Lu(BF4)F2 [Pca2_1] / DFT-r2SCAN / theoretical density 4.80 g/cm³ / energy above the lowest-energy combination of other phases -10 meV per atom / cohesive energy of the solid 5.70 eV per atom
cadmium lead phosphide Cd2PbP2 [P-3m1] / DFT-r2SCAN / E_f -0.12 eV per atom
BiSbSe3, sheet / rev-vdW-DF2 / electron affinity χ 5.17 eV
K2NiH7 [R-3m] / DFT-PBE / E_f -0.18 eV per atom
cadmium zinc sulfide CdZn3S4 [Cm] / PET-OMAD-S (machine-learned potential) / compression modulus 71 GPa
manganese nickel gallium germanide Mn2Ni4GaGe [P4/mmm] / DFT-r2SCAN / maximum atomic magnetic moment μ_max 3.61 μ_B / spontaneous magnetization 1.13 T / abs(P(E_F)) 6 % / energy of the lowest non-ferromagnetic order relative to the ferromagnetic state 62 meV per magnetic atom
Nb-Ta compound NbTa3 [P4/mmm] / DFT (LDA) / DOS within ~0.2 eV of E_F 1.368 states/eV per atom / average band velocity magnitude at E_F 5.321 10⁵ m/s
scandium cobalt aluminum silicide ScCoAl4Si [P4/mmm] / phonons alone in r2SCAN, at 300 K / mean free path of conduction electrons at room temperature with the r2SCAN meta-GGA 14.4 nm
Y3Ru [Pnma] / a learned potential, quasi-harmonic to first order, on a structure that the potential relaxed and DFT didn't / average linear thermal expansion coefficient at room temperature (machine-learning potential) 9.0 ppm/°C / MLIP-predicted mode-averaged Gruneisen parameter at room temperature 1.15 / α_V K_T (300 K, ML potential) 1.74 MPa/K / a-axis CTE at room temperature (MLIP) 6.5 ppm/°C / linear thermal expansion coefficient along the b axis at room temperature from a machine-learned potential 19.2 ppm/°C / α_c (300 K, MLIP) 1.1 ppm/°C
K2BrF [P4/mmm] / DFT-PBEsol / calculated band-gap energy 4.57 eV
zincblende ZnS [F-43m], biaxially strained by -3% in the (001) plane / Stillinger-Weber (force field) / average volume per atom 19.4 Å3/atom; vs expt.: unstrained ZnS (F-43m): volume = 20.51 Å³/atom (diffraction)
Gd-Ga compound GdGa3 [Pm-3m] / DFT-r2SCAN / maximum atomic magnetic moment μ_max 7.12 μ_B / spontaneous magnetization 0.00 T / abs(P(E_F)) 0.0 % / energy of the lowest non-ferromagnetic order relative to the ferromagnetic state -39 meV per magnetic atom
GaAs, doped with 10^19.18 cm⁻³ Cd, grown at 550 °C with anion share 0.5 and 10^−1 bar of hydrogen, annealed at 450 °C / VASP (PBEsol) / common logarithm of the number of holes per cubic centimeter 19.18 / chemical-potential supersaturation 0.0552 eV
Li2Ba2ZnAs4 [Ibam] / r2SCAN+rVV10 / theoretical density 5.13 g/cm³ / energy above the lowest-energy combination of other phases 44 meV per atom / cohesive energy of the solid 3.34 eV per atom
HfNI [R-3m], Y substituting for Hf, 1 in 8 / BLYP / calculated largest energy gap near the Fermi level 1.043 eV / calculated HOMO-LUMO gap 0.000 eV
calcium tungsten oxide CaWO4 [P2/c] / DFT-HSE06 / calculated smallest direct gap 5.09 eV
ScTeCl [P42/mmc] / r2SCAN+rVV10 / average volume per atom 30.0 Å3/atom
ScBeGe [P63/mmc] / DFT-PBE / average volume per atom 15.7 Å3/atom
Zr2CSe MAX phase [P6_3/mmc] / PBEsol, Reuss's bound at 300 K / PBEsol-calculated K_Reuss at room temperature 160 GPa
Lu2Si2O7 [C2/m] / PET-OMAD-S (machine-learned potential) / isotropic shear modulus μ (Hill approximation) 59.88 GPa / E_Hill 157.4 GPa / Poisson's ratio ν_H in the Hill approximation 0.314 / polycrystalline P-wave velocity 5.994 km/s / isotropic aggregate V_S 3.121 km/s / Debye temperature Θ_D from the average sound velocity 445.4 K; vs expt.: Young's modulus = 198 GPa (beta (type C), ceramic, 300 K, nanoindentation)
CuGaO(PO4) [C2/m] / DFT-r2SCAN / maximum atomic magnetic moment μ_max 0.68 μ_B / spontaneous magnetization 0.00 T / energy of the lowest non-ferromagnetic order relative to the ferromagnetic state -3 meV per magnetic atom
CsLiRe2O8 [P-3m1] / DFT-r2SCAN / E_f -2.02 eV per atom
cesium manganese sulfide Cs2Mn3S4 [Ibam] / r2SCAN+rVV10 / net spin moment 0.00 μ_B/atom
SrAl2O(BO3)2 [R32] / DFT-r2SCAN (remark: without LO-TO splitting) / top zone-centre optical mode 1289 1/cm